Calculations on hcp Mg [P63/mmc] (+0.5% biaxial strain in the (0001) plane) with SevenNet-l3i5 (machine-learned potential) yield a cell volume per atom of 23.0 Å³/atom. Experimentally, unstrained Mg (P63/mmc) has a volume of 23.79 Å³/atom (diffraction). Calculations on zinc-blende BeS [F-43m] (-3% uniaxial strain parallel to [111]) with GW (G0W0@PBE) yield a calculated bandgap energy of 4.13 eV. When unstrained BeS (F-43m) is measured, the band gap is 5.5 eV.